## TiNbMoP3 (R3)
HSE06 results
lowest q = 0 optical phonon frequency ν_opt (minus sign if imaginary): 206.9 cm-1

## V₃IrGeSi₃ (R3), at the lattice parameters of Co₃IrGeSi₃
PET-OMat-S (machine-learned potential) results
lowest q = 0 optical phonon frequency ν_opt (minus sign if imaginary): 140.4 cm-1

## FeCo (Amm2)
r2SCAN results
remark: doubtful: it relaxed to a cell whose proportions differ from the given one's by over 8%
lowest q = 0 optical phonon frequency ν_opt (minus sign if imaginary): -209.5 cm-1

## PtZn₂Cu₄ (I4/mmm)
PBEsol results
lowest q = 0 optical phonon frequency ν_opt (minus sign if imaginary): 62.90 cm-1
phonon-limited basal-plane resistivity at 300 K: 3.804 uOhm cm
phonon resistivity ρ_ph parallel to c at T = 300 K: 54.70 uOhm cm
λ: 0.116
conduction-electron mean free path at 300 K: 33.71 nm

## 2H-tungsten diselenide
r²SCAN+rVV10 results
lowest q = 0 optical phonon frequency ν_opt (minus sign if imaginary): 21.81 cm-1
average lattice thermal conductivity at 300 K: 40.29 W m⁻¹ K⁻¹
κ_L perpendicular to c at 300 K: 59.18 W m⁻¹ K⁻¹
κ_L,c(300 K): 2.515 W m⁻¹ K⁻¹
direction-averaged lattice contribution to the thermal conductivity at 300 K with every element isotopically pure: 43.32 W m⁻¹ K⁻¹
lab value: thermal conductivity 40 W/(m K) (in the basal plane, 295 K, time-domain thermoreflectance), thermal conductivity 2.45 W/(m K) (along c, 295 K, time-domain thermoreflectance)

## strontium trisulfide (Aea2)
r2SCAN results
lowest q = 0 optical phonon frequency ν_opt (minus sign if imaginary): 32.10 cm-1

## SrPt₂ZnCd (I4̄m2)
PBEsol results
lowest q = 0 optical phonon frequency ν_opt (minus sign if imaginary): 65.43 cm-1
phonon-limited basal-plane resistivity at 300 K: 16.98 uOhm cm
phonon resistivity ρ_ph parallel to c at T = 300 K: 9.828 uOhm cm
λ: 0.302
conduction-electron mean free path at 300 K: 11.90 nm

## Al₇NSb₆ (I4̄m2)
PBEsol results
lowest q = 0 optical phonon frequency ν_opt (minus sign if imaginary): -98.68 cm-1

## rutile magnesium fluoride, +4.5% [001]/[110] shear strain
PBEsol results
lowest q = 0 optical phonon frequency ν_opt (minus sign if imaginary): 84.02 cm-1
average lattice thermal conductivity at 300 K: 19.37 W m⁻¹ K⁻¹
κ_L perpendicular to c at 300 K: 16.11 W m⁻¹ K⁻¹
κ_L,c(300 K): 25.89 W m⁻¹ K⁻¹
direction-averaged lattice contribution to the thermal conductivity at 300 K with every element isotopically pure: 19.63 W m⁻¹ K⁻¹
lab value: unstrained MgF2 (P42/mnm): thermal conductivity 15 W/(m K) (293 K), thermal conductivity 21 W/(m K) (single crystal, in the basal plane), thermal conductivity 0.21 W/(cm K) (single crystal, along c, at 273 or 293 K)

## CdGaPSe (R3m)
GAM results
lowest q = 0 optical phonon frequency ν_opt (minus sign if imaginary): 55.30 cm-1

## VPd₃ (Pm3̄m), +0.75% uniaxial deformation along [111]
HISS results
remark: not the ground state; doubtful
lowest q = 0 optical phonon frequency ν_opt (minus sign if imaginary): 134.1 cm-1

## InB3N4 (P-43m)
LDA results
lowest q = 0 optical phonon frequency ν_opt (minus sign if imaginary): 278.3 cm-1